Calculated properties

* MoTi2N3 (space group I4/mmm): DFT-r2SCAN C33 639.0 GPa, C44 89.14 GPa, isotropically averaged Drude plasma energy 6.984 eV, basal-plane Drude plasma energy ħω_p 7.823 eV, Drude plasma energy ħω_p along the c axis 4.893 eV, bulk resistivity × MFP, directional mean 6.330 10⁻¹⁶ Ω m²
* W2NbCN2 (space group P3m1): DFT-PBEsol C33 777.9 GPa, C44 194.8 GPa, isotropically averaged Drude plasma energy 4.345 eV, basal-plane Drude plasma energy ħω_p 4.606 eV, Drude plasma energy ħω_p along the c axis 3.768 eV, bulk resistivity × MFP, directional mean 13.02 10⁻¹⁶ Ω m²
* wurtzite ZnS (space group P6_3mc), -0.5% strain applied along the [0001] axis: DFT-PBEsol C33 151.8 GPa, C44 28.37 GPa, E(ε) − E(0) 0.293 meV/atom, uniaxial stress σ (positive in tension) -0.660 GPa, Poisson's ratio (Voigt–Reuss–Hill average) 0.317, longitudinal wave velocity of the polycrystalline aggregate 5.454 km/s [experiment: unstrained ZnS (P63mc): C33 138 GPa (single crystal, ultrasonic), C44 28.6 GPa, Poisson's ratio 0.31 (single crystal); unstrained ZnS (sphalerite, F-43m): longitudinal speed of sound 5.36 km/s]
* HfSiC2 (space group P-4m2): LAK C33 299.2 GPa, C44 43.96 GPa, Poisson's ratio (Voigt–Reuss–Hill average) 0.342, longitudinal wave velocity of the polycrystalline aggregate 5.919 km/s, isotropic aggregate VS 2.900 km/s, elastic Debye temperature θD 409.6 K
* InGaN2 (space group R-3m), -1% biaxial strain in the (0001) plane: DFT-PBEsol C33 435.0 GPa, C44 111.8 GPa, E(ε) − E(0) 3.265 meV/atom, direction-averaged in-plane stress σip (positive for tension) -4.726 GPa, Poisson's ratio (Voigt–Reuss–Hill average) 0.281, longitudinal wave velocity of the polycrystalline aggregate 6.646 km/s
* AlB2-type TaB2: DFT-PBEsol C33 477.0 GPa, C44 227.2 GPa, highest Γ-point phonon frequency of the simulation cell 816.4 cm^-1, Poisson's ratio (Voigt–Reuss–Hill average) 0.228, longitudinal wave velocity of the polycrystalline aggregate 6.980 km/s, isotropic aggregate VS 4.144 km/s
* alpha-cristobalite GeO2: DFT-PBE C33 41.82 GPa, C44 41.71 GPa, Poisson's ratio (Voigt–Reuss–Hill average) 0.085, longitudinal wave velocity of the polycrystalline aggregate 3.765 km/s, isotropic aggregate VS 2.536 km/s, elastic Debye temperature θD 329.1 K [experiment: GeO2 (amorphous): longitudinal speed of sound 3.61 km/s (290 K), transverse speed of sound 2.21 km/s (290 K), Debye temperature 307 K (from elastic constants, sound velocities); GeO2 (amorphous, vitreous): Poisson's ratio 0.197 (298 K)]
* Ga2PN (space group P3m1): DFT-PBEsol C33 254.2 GPa, C44 51.79 GPa, Poisson's ratio (Voigt–Reuss–Hill average) 0.282, Vickers hardness (empirical model) 8.582 GPa, longitudinal wave velocity of the polycrystalline aggregate 6.159 km/s, isotropic aggregate VS 3.394 km/s